{"compound": "GaAl3As4", "space_group": "P-43m", "method": "first-order quasi-harmonic phonons in HSE06 (with r²SCAN's k-mesh correction)", "Reuss bulk modulus BR at room temperature (HSE06) [GPa]": 73.3, "average linear thermal expansion coefficient at room temperature (HSE06) [×10⁻⁶ K⁻¹]": 4.6, "Grüneisen γ (300 K, HSE06)": 0.64, "HSE06 isobaric heat capacity at room temperature [J/(mol K)]": 178.4, "HSE06 thermal pressure coefficient at room temperature [MPa/K]": 1.02, "vibrationally corrected HSE06 volume V at room temperature [A^3/atom]": 23.04}
{"compound": "monoclinic LaYO2(O2)", "space_group": "Cm", "method": "first-order quasi-harmonic phonons in HSE06 (with r²SCAN's k-mesh correction)", "Reuss bulk modulus BR at room temperature (HSE06) [GPa]": 133.1, "mean linear thermal expansion coefficient from 300 to 1000 K calculated with HSE06 [×10⁻⁶ K⁻¹]": 10.8, "average linear thermal expansion coefficient at room temperature (HSE06) [×10⁻⁶ K⁻¹]": 9.7, "Grüneisen γ (300 K, HSE06)": 1.66, "HSE06 isobaric heat capacity at room temperature [J/(mol K)]": 123.6, "HSE06 thermal pressure coefficient at room temperature [MPa/K]": 3.95}
{"compound": "triclinic BaY4Ge3Si2O17", "space_group": "P-1", "method": "first-order quasi-harmonic phonons in HSE06 (with r²SCAN's k-mesh correction)", "Reuss bulk modulus BR at room temperature (HSE06) [GPa]": 102.7, "mean linear thermal expansion coefficient from 300 to 1000 K calculated with HSE06 [×10⁻⁶ K⁻¹]": 4.9, "average linear thermal expansion coefficient at room temperature (HSE06) [×10⁻⁶ K⁻¹]": 3.7, "Grüneisen γ (300 K, HSE06)": 0.54, "HSE06 isobaric heat capacity at room temperature [J/(mol K)]": 491, "HSE06 thermal pressure coefficient at room temperature [MPa/K]": 1.15}
{"compound": "SrGa2S4", "space_group": "Cccm", "method": "first-order quasi-harmonic phonons in HSE06 (with r²SCAN's k-mesh correction)", "Reuss bulk modulus BR at room temperature (HSE06) [GPa]": 32.8, "mean linear thermal expansion coefficient from 300 to 1000 K calculated with HSE06 [×10⁻⁶ K⁻¹]": 15.9, "average linear thermal expansion coefficient at room temperature (HSE06) [×10⁻⁶ K⁻¹]": 15.2, "Grüneisen γ (300 K, HSE06)": 1.01, "HSE06 isobaric heat capacity at room temperature [J/(mol K)]": 160.3, "HSE06 thermal pressure coefficient at room temperature [MPa/K]": 1.56}
{"compound": "rhombohedral ordered Mg0.5Hg0.5Te", "space_group": "R3m", "method": "first-order quasi-harmonic phonons in HSE06 (with r²SCAN's k-mesh correction)", "Reuss bulk modulus BR at room temperature (HSE06) [GPa]": 37.6, "mean linear thermal expansion coefficient from 300 to 1000 K calculated with HSE06 [×10⁻⁶ K⁻¹]": 7.2, "average linear thermal expansion coefficient at room temperature (HSE06) [×10⁻⁶ K⁻¹]": 6.8, "Grüneisen γ (300 K, HSE06)": 0.67, "HSE06 isobaric heat capacity at room temperature [J/(mol K)]": 48.2, "HSE06 thermal pressure coefficient at room temperature [MPa/K]": 0.77}
{"compound": "orthorhombic YbBr2 (ytterbium(II) bromide)", "space_group": "Pnnm", "measured": "volume = 33.46 Å³/atom (diffraction)", "method": "first-order quasi-harmonic phonons in HSE06 (with r²SCAN's k-mesh correction)", "Reuss bulk modulus BR at room temperature (HSE06) [GPa]": 16.0, "average linear thermal expansion coefficient at room temperature (HSE06) [×10⁻⁶ K⁻¹]": 23.3, "Grüneisen γ (300 K, HSE06)": 1.03, "HSE06 isobaric heat capacity at room temperature [J/(mol K)]": 75.3, "HSE06 thermal pressure coefficient at room temperature [MPa/K]": 1.21, "vibrationally corrected HSE06 volume V at room temperature [A^3/atom]": 35.39}
{"compound": "orthorhombic CaCo2O4", "space_group": "Pnma", "method": "first-order quasi-harmonic phonons in HSE06 (with r²SCAN's k-mesh correction)", "Reuss bulk modulus BR at room temperature (HSE06) [GPa]": 207.3, "mean linear thermal expansion coefficient from 300 to 1000 K calculated with HSE06 [×10⁻⁶ K⁻¹]": 8.81, "average linear thermal expansion coefficient at room temperature (HSE06) [×10⁻⁶ K⁻¹]": 7.0, "Grüneisen γ (300 K, HSE06)": 1.41, "HSE06 isobaric heat capacity at room temperature [J/(mol K)]": 123.2, "HSE06 thermal pressure coefficient at room temperature [MPa/K]": 4.38}
{"compound": "zinc aluminate spinel (ZnAl2O4)", "measured": "bulk modulus = 204 GPa (spinel, powder, 298 K, isothermal, 3rd-order Birch-Murnaghan fit, K' free, high-pressure X-ray diffraction), linear thermal expansion coefficient = 8.7 10⁻⁶/K (spinel), Grüneisen parameter = 1.39 (spinel, powder, X-ray diffraction), heat capacity = 124 J/(mol K) (spinel), volume = 9.44 Å³/atom (diffraction)", "method": "first-order quasi-harmonic phonons in HSE06 (with r²SCAN's k-mesh correction)", "Reuss bulk modulus BR at room temperature (HSE06) [GPa]": 203.6, "average linear thermal expansion coefficient at room temperature (HSE06) [×10⁻⁶ K⁻¹]": 5.8, "Grüneisen γ (300 K, HSE06)": 1.20, "HSE06 isobaric heat capacity at room temperature [J/(mol K)]": 119.7, "HSE06 thermal pressure coefficient at room temperature [MPa/K]": 3.55, "vibrationally corrected HSE06 volume V at room temperature [A^3/atom]": 9.53}